- delta-AuSn (P63/mmc), +3% biaxial strain in the (11-20) plane: PBEsol mean atomic volume 22.9 Å³ per atom [observed: unstrained AuSn (P63/mmc): volume 22.35 Å³/atom (diffraction)]
- Rb2LiAlH6 (P-3m1): the Bethe-Salpeter equation for an X-ray absorption spectrum (on r2SCAN's bands) Li K-edge XANES first-peak cross section (BSE) 10.36 Mb
- CaAlF5 (C2221): PBE calculated band gap Eg 7.12 eV
- α-PbF2: LDA (remark: doubtful: it includes the strain energy of another functional's geometry) heat of formation -2.59 eV atom⁻¹ [observed: formation enthalpy -664 kJ/mol (orthorhombic)]